DFT results

r²SCAN predicts that Zr2AuH2 in I4/mmm has a volume of 13.5 Å³/atom.

r²SCAN gives LaPd2Pt3 in P6/mmm a density of 14.01 g/cm³, an energy above competing phases of -10 meV/atom, a cohesive energy of 5.64 eV/atom and a states at Fermi level of 0.75 per eV per atom.

GGA-PBE gives fcc Cu a volume of 12.1 Å³/atom. In experiments on it, the volume is 11.49 Å³/atom (180 K, diffraction).

GGA-PBE gives BaSi in Cmcm a density of 4.35 g/cm³, an energy above competing phases of -39 meV/atom, a cohesive energy of 3.67 eV/atom and a states at Fermi level of 0.32 per eV per atom. In experiments on it, the density is 4.433 g/cm³ (X-ray).

GGA-PBEsol predicts that Ga4PAsSb2 in I-42m has a bulk modulus of 61 GPa.

HSE06+D3(BJ) predicts that 2H-AlN (+1% biaxial strain in (10-10), no Poisson relaxation) has a theoretical smallest direct gap of 5.375 eV. Measurements on unstrained AlN (hexagonal, P63mc) find a band gap of 5.9 eV (293 K).

GGA-PBEsol gives RbNaBe2F6 in C2/c a density of 3.05 g/cm³.

PET-MAD-S 1.6 (machine-learned potential) predicts that HfTa3C4 in P4/mmm has a shear modulus (Hill average) of 147.6 GPa, a Young's modulus (Hill average) of 369.0 GPa, an elastic constant C11 of 438.8 GPa, an elastic constant C12 of 227.7 GPa, an elastic constant C13 of 70.23 GPa and an elastic constant C33 of 595.5 GPa.

r2SCAN+U gives FeMoF6 in Imma (remark: the magnetic order is undecided) a magnetic moment of 0.25 μB/atom.

GGA-PBE gives zinc-blende GaSb in F-43m (+1.5% uniaxial strain along [110]) a density of 5.257 g/cm³, a mean distance to the nearest neighbour of 2.692 Å, a shortest distance from Ga to its first shell of neighbours of 2.692 Å, a longest distance from Ga to its first shell of neighbours of 2.705 Å and a mean transverse strain of -0.348 %. As measured, unstrained GaSb (F-43m) has a density of 5.6137 g/cm³ (single crystal, 298 K).

PBE+D3(BJ) predicts that WMoS4 in P-6m2 (under biaxial strain of -1% in the (0001) plane) has a static dielectric constant of 12.2.

r²SCAN gives Ba2TiReO6 in P4/mmm a density of 7.77 g/cm³, an energy above competing phases of -3 meV/atom and a cohesive energy of 6.21 eV/atom.

PBE0 predicts that LiZnP in F-43m (under uniaxial strain of -0.5% in the [001] direction) has a theoretical smallest direct gap of 3.122 eV.

r²SCAN gives Li3Mg2IrO6 in C2/m a density of 5.40 g/cm³, an energy above competing phases of 12 meV/atom and a cohesive energy of 4.78 eV/atom.

PW91 predicts that Ag in Fm-3m (-3% biaxial strain in the (001) plane, other dimensions held) has a resistivity times mean free path, ρλ (in the basal plane) of 8.083 10⁻¹⁶ Ω m² and a resistivity times mean free path, ρλ (along c) of 8.025 10⁻¹⁶ Ω m².

r2SCAN, from the Fermi surface gives RuCuBe2 in P4/mmm a mean plasma frequency of 5.89 eV.